hybrid DFT (HSE06) gives Cu2CdSnTe2S2 [Fmm2, No. 42] a BTE-calculated κ_latt in the direction of easiest heat flow at 300 K (DFT-HSE06) of 3.71 W m⁻¹ K⁻¹.
DFT (r2SCAN) gives La3YO6 [Ia-3, No. 206] (evaluated at temperature T = 600 K) a wavenumber below which vibrational modes carry 50% of the heat current of 45 cm⁻¹ and a wavenumber below which vibrational modes carry 90% of the heat current of 107 cm⁻¹.
r²SCAN with HSE06 band edges gives Sr_Ag in AgGeSbO5 [C2/c, No. 15] (in the growth environment that most promotes this defect) (remark: further charges may be stable) a formation energy at the VBM for charge state +1 of -0.74 eV.
DFT (r2SCAN) predicts that Sr2Cu4ZnSi3 [P-4m2] has a reflectance trough wavelength of 400 nm and a dip reflectivity R_dip of 34 %.
vdW-DF-cx predicts that Va_Pd⁰ (4-fold site) in Pd6Ge2S [P31m, No. 157] (27-atom supercell, elemental reference states) (remark: doubtful: it includes the strain energy of another functional's geometry) has a formation energy of 0.96 eV.
DFT (r2SCAN) gives Hf2O [Pnnm, No. 58] a real part of the dielectric constant at a wavelength of 633 nm of 5.7 and an absorptive part ε2 of the complex permittivity for 633 nm light of 14.
r²SCAN + SOC predicts that Ir2VGa [I4/mmm] has a μ_orb of V (spins ∥ c) of 0.047 μB and an orbital magnetic moment of vanadium with spins along the a axis of 0.010 μB.
hybrid DFT (HSE06) predicts that B1 beryllium telluride (remark: doubtful: it includes the strain energy of another functional's geometry) has an E_form of 0.09 eV/atom.
r²SCAN+rVV10 predicts that Y4AlSe3 [Pm-3m, No. 221] has a shear modulus of 46 GPa and an elastic modulus (E) of 114 GPa.
DFT (r2SCAN) predicts that InCrO2 [R-3m, No. 166] (ε_biax = +1.5% in the (11-20) plane) has a frequency of the lowest Γ-point optical mode (negative values denote imaginary frequencies) of 69.46 cm⁻¹.
rigid-ion Morse (force field) predicts that ZrSnO4 [I-4m2, No. 119] (+2.4% biaxial strain parallel to (001), zero out-of-plane strain) has an E(ε) − E(0) of 24.39 meV atom⁻¹ and an average in-plane stress (tensile positive) of 10.99 GPa.
r²SCAN with HSE06 band edges gives Va_O in octalithium plumbate [R-3, No. 148] (in the growth environment that most promotes this defect) (remark: further charges may be stable) a formation energy at the VBM for charge state +2 of -1.88 eV, a formation energy at the VBM for charge state +1 of 0.14 eV and a formation energy at the VBM for charge state 0 of 2.35 eV.
DFT (r2SCAN) gives ferroselite (iron diselenide) a root mean square displacement (RMSD) of Fe along the crystallographic a axis at 298 K of 0.056 Å, a r.m.s. amplitude of vibration of iron parallel to the b axis at 298 K of 0.054 Å, a square root of the c-axis mean-square displacement (MSD) of Fe at 298 K of 0.058 Å, a root mean square displacement (RMSD) of Se along the crystallographic a axis at 298 K of 0.060 Å, a r.m.s. amplitude of vibration of selenium parallel to the b axis at 298 K of 0.057 Å and a square root of the c-axis mean-square displacement (MSD) of Se at 298 K of 0.060 Å.
PET-OMAD-S (machine-learned potential) predicts that Zr3GeN [Cmcm, No. 63] has an atomic volume of 16.4 Å3/atom.
DFT (PBEsol) gives the (100) AuSn surface [Pnma, No. 62] (film 8.7 angstroms in thickness) a vacuum work function of 4.35 eV.
r²SCAN+rVV10 predicts that molybdenyl nitrate [P21/c, No. 14] has an electron band mass of 9.30 m0.
DFT (PBEsol) predicts that HfTaNbCu [F-43m, No. 216] (lattice parameters set to HfTaNbIr values) has an electron-phonon coupling parameter of 0.468 and an average distance an electron travels between collisions at 300 K of 4.168 nm.
vdW-DF-cx gives Zr2PdAuGa2 [P-6m2] (1 + 1 superlattice) an E_form of -0.68 eV/atom.
r²SCAN+rVV10 predicts that CuAu-ordered GaP0.5As0.5 (ε_biax = +1% in the (001) plane) has a computed Eg^dir of 1.436 eV. Experiment gives GaP0.5As0.5 (alloy, F-43m) a smallest direct gap of 2.04 eV (polycrystal, 1e+17 carriers per cm³, 300 K, electroreflectance).
DFT (PBEsol) gives monoclinic hafnium oxide [P21/c, No. 14] (ε_biax = -1.5% in the (001) plane) a frequency of the lowest Γ-point optical mode (negative values denote imaginary frequencies) of 95.89 cm⁻¹, a mean electronic dielectric constant ε∞ of 4.892 and an isotropically averaged refractive index n(λ → ∞) of 2.212. As measured, HfO2 (monoclinic, P21/c) has a refractive index of 2.03 (film, at 550 nm, spectroscopic ellipsometry). As measured, unstrained HfO2 (phase not stated) has an electronic permittivity of 4 (from refractive index squared).
DFT (r2SCAN) gives lithium magnesium alanate [P21/c, No. 14] a root-mean-square displacement of Li along one axis at 298 K of 0.177 Å, a root-mean-square displacement of Mg along one axis at 298 K of 0.142 Å, a root-mean-square displacement of Al along one axis at 298 K of 0.148 Å and a root-mean-square displacement of H along one axis at 298 K of 0.228 Å.
MACE-MPA-0 (machine-learned potential) gives TiTaGaC [P-3m1, No. 164] (ε_biax = +1.5% in the (0001) plane) a frequency of the lowest Γ-point optical mode (negative values denote imaginary frequencies) of 74.29 cm⁻¹.
MACE-MPA-0 (machine-learned potential) predicts that SrV10O15 [Cmce, No. 64] (+1% [010] uniaxial strain) (remark: doubtful: it relaxed to a cell whose proportions differ from the given one's by over 8%) has a frequency of the lowest Γ-point optical mode (negative values denote imaginary frequencies) of -197.8 cm⁻¹.
HSE06+D3(BJ) predicts that C8H10ClN3O [P-1, No. 2] (at p = 1.5 GPa) has a computed Eg^dir of 3.682 eV.